Simulation summary

Task: estimate the HSE06 hybrid DFT result for InGaY2N4 (R3m).
Answer: calculated direct band gap 1.722 eV

Task: estimate the r2SCAN meta-GGA result for Mo$_5$As$_4$ (I4/m, No. 87).
Answer: ⟨v_F²⟩^(1/2) 0.42 ×10⁶ m/s, ħω_ln 20 meV, root-mean-square phonon energy ħω_2 weighted by electron–phonon coupling 22 meV, EPC constant λ × second moment of the phonon energy ⟨ω²⟩ 210 meV², median phonon energy weighted by α²F(ω)/ω 20 meV and highest phonon energy ħω_max 40 meV

Task: estimate the HSE06 hybrid DFT result for N on Te's site in Cu2CdGeTe4 (I-42m).
Answer: (0/-) charge transition level above the VBM 0.04 eV and (0/-) charge transition level below the CBM 0.65 eV

Q: What does r2SCAN+rVV10 give for Ti2MnFePt4 (Cmmm)?
A: The calculated band-gap energy is 0.00 eV.

Task: estimate the r2SCAN meta-GGA result for CdTl4P4Se (R3m).
Answer: ΔE$_f$ -0.01 eV/atom

Task: estimate the r2SCAN+rVV10 result for C12H22Cl2MgN10O6 (P-1).
Answer: distance to the convex hull 200 meV/atom, cohesion energy 4.48 eV/atom and mass per unit volume 1.58 g/cm³

Task: estimate the HSE06 hybrid DFT result for LaGaZrO$_5$ (C2/c, No. 15).
Answer: clamped-ion dielectric permittivity ε(∞) 3.81, refractive index 1.95, birefringence Δn 0.075, reflectance in the transparent region below the gap 0.104 and α$_e$ 12.9 Å³ per formula unit

Task: estimate the r2SCAN meta-GGA result for Dy2Ni3B6 (Cmmm).
Answer: width of the hyperbolic frequency range 0.00 eV and interband ε$_2$ averaged over 800–2500 nm 36

Task: estimate the r2SCAN meta-GGA result for Cu3BiS4 (P-43m).
Answer: ΔE$_f$ -0.29 eV/atom

Q: What does r2SCAN+U+rVV10 give for Cs$_4$CoO$_4$ (I$\bar{4}$2m, No. 121)?
A: The Cs 5p orbital occupancy per atom is 5.9, the Cs 5p-band center vs. VBM (occupied states) is -8.10 eV, the Co 3d orbital occupancy per atom is 6.8, the Co 3d-band center vs. VBM (occupied states) is -4.48 eV, the O 2p orbital occupancy per atom is 5.2 and the O 2p-band center vs. VBM (occupied states) is -1.48 eV.

Task: estimate the r2SCAN meta-GGA result for CaZrN$_2$ (R$\bar{3}$m, No. 166).
Answer: ΔE$_f$ -1.77 eV/atom

Task: estimate the r2SCAN+rVV10 result for Rb$_3$VS$_4$ (Pnma, No. 62).
Answer: distance to the convex hull 0.0 meV/atom, cohesion energy 3.87 eV/atom and mass per unit volume 3.04 g/cm³

Task: estimate the r2SCAN meta-GGA result for Ta$_5$Sb$_4$ (I4/m, No. 87) (remark: without LO-TO splitting).
Answer: highest phonon wavenumber at q = 0 (without LO–TO splitting) 211 cm⁻¹

Task: estimate the DFT-LDA result for TiVCrMn (F$\bar{4}$3m, No. 216) (remark: doubtful: it includes the strain energy of another functional's geometry).
Answer: ΔE$_f$ -0.14 eV/atom

Q: What does r2SCAN meta-GGA give for Li$_2$AgPtCl$_8$ (P$\bar{1}$, No. 2)?
A: The energy separation to the next valence band of the same spin is 0.62 eV.

Task: estimate the r2SCAN meta-GGA result for AgInS$_2$ (R$\bar{3}$m, No. 166).
Answer: average volume of silver atoms by Bader partitioning 28.5 Å³, average volume of indium atoms by Bader partitioning 15.0 Å³ and average volume of sulfur atoms by Bader partitioning 26.3 Å³

Q: What does r2SCAN meta-GGA give for S substituting for O in CaIrO3 (P6322) (1 in 18)?
A: The lattice constant a is 5.539 Å, the c is 5.203 Å, the average distance from the dopant site to its 2 nearest neighbors is 2.282 Å and the relative change in mean atomic volume is 2.695 %.

Task: estimate the r2SCAN+rVV10 result for Ba$_6$PtS$_5$ (C2/m, No. 12).
Answer: stiffness coefficient c$_{44}$ 34.9 GPa, stiffness coefficient c$_{55}$ 34.9 GPa, stiffness coefficient c$_{66}$ 26.3 GPa, stiffness coefficient c$_{15}$ -12.1 GPa, stiffness coefficient c$_{25}$ 12.1 GPa and stiffness coefficient c$_{35}$ 0.0 GPa

Task: estimate the r2SCAN+U result for SrZnNi$_2$F$_8$ (Cmmm, No. 65).
Answer: average spin moment m$_s$ per Ni site including the moments it induces 2 μB

Task: estimate the DFT (PBEsol) result for Sr$_6$Ag$_3$AlSn$_2$ (C2, No. 5) (+2% strain along [001], no Poisson relaxation).
Answer: lowest optical-branch frequency at the BZ center (negative for an imaginary mode) 21.08 cm⁻¹

Task: estimate the r2SCAN+rVV10 result for CdAlSbS (Pca2$_1$, No. 29).
Answer: ΔE$_f$ -0.55 eV/atom

Task: estimate the r2SCAN meta-GGA result for CaBeCl4 (I41/amd).
Answer: cell volume per atom 23.5 A^3/atom

Task: estimate the HSE06 hybrid DFT result for an arsenic substitutional on phosphorus in NaHgPO$_4$ (Cmcm, No. 63) (on 1 of 4 sublattice sites).
Answer: calculated largest spacing between adjacent energy levels near the Fermi level 3.182 eV and calculated E$_{gap}$ (HOMO-LUMO) 3.182 eV

Task: estimate the r2SCAN+rVV10 result for HgInBF4 (C2/m).
Answer: ΔE$_f$ -2.31 eV/atom

Q: What does r2SCAN meta-GGA give for SrLa$_2$O$_4$ (Pnma, No. 62)?
A: The stiffness coefficient c$_{11}$ is 99.2 GPa, the stiffness coefficient c$_{12}$ is 76.2 GPa, the stiffness coefficient c$_{13}$ is 40.3 GPa, the stiffness coefficient c$_{22}$ is 211 GPa, the stiffness coefficient c$_{23}$ is 77.3 GPa and the stiffness coefficient c$_{33}$ is 142 GPa.

Task: estimate the r2SCAN+rVV10 with HSE06 band edges result for a bromine substitutional on selenium in BaB$_2$Se$_4$ (Cccm, No. 66) (Wyckoff position 8l (0.25, 0.89, 0)).
Answer: no. of unpaired electrons for defect charge +1 0.00 and no. of unpaired electrons for defect charge 0 1

Q: What does r2SCAN meta-GGA give for Na$_3$Pu$_2$SnS$_6$ (C2/m, No. 12)?
A: The μ$_{0M}$ is 0.37 T and the P(E$_F$) is 100 %.

Task: estimate the r2SCAN with spin–orbit coupling result for electrons in ScCoC2 (P4/nmm) (remark: The undoped crystal's own electrons and holes change the coefficient by 10 μV/K or more up to 10²¹ per cm³ at 300 K, up to 10²¹ at 600 K and up to 10²¹ at 900 K, and the second set's often at heavier doping and lower temperature too. Those values hang on the overlap, and on giving electrons and holes the same relaxation time. r2SCAN can close a real gap).
Answer: maximum S²σ/τ at 300 K 1.3 ×10¹⁰ W/(m K² s), maximum S²σ/τ at 600 K 4.2 ×10¹⁰ W/(m K² s) and maximum S²σ/τ at 900 K 6.8 ×10¹⁰ W/(m K² s)

Q: What does r2SCAN meta-GGA give for the LaTaGe$_3$(10$\bar{1}$1) surface (P6$_3$/mmc, No. 194) (top layer Ge, then La)?
A: The E$_{vac}$ − E$_F$ is 3.69 eV.

Q: What does DFT (PBEsol) give for SrAu$_4$Sb (F$\bar{4}$3m, No. 216)?
A: The ΔE$_f$ is -0.41 eV/atom.

Q: What does r2SCAN meta-GGA give for Fe$_8$Al$_2$Si (C2/m, No. 12)?
A: The average volume of iron atoms by Bader partitioning is 12.8 Å³, the average volume of aluminum atoms by Bader partitioning is 7.8 Å³ and the average volume of silicon atoms by Bader partitioning is 14.0 Å³.

Task: estimate the r2SCAN-L result for γ-TiCu (P4/nmm) (+1.5% biaxial strain in the (110) plane).
Answer: cell volume per atom 14.5 A^3/atom
As measured, unstrained TiCu (P4/nmm) has a volume of 14.22 Å³/atom (diffraction).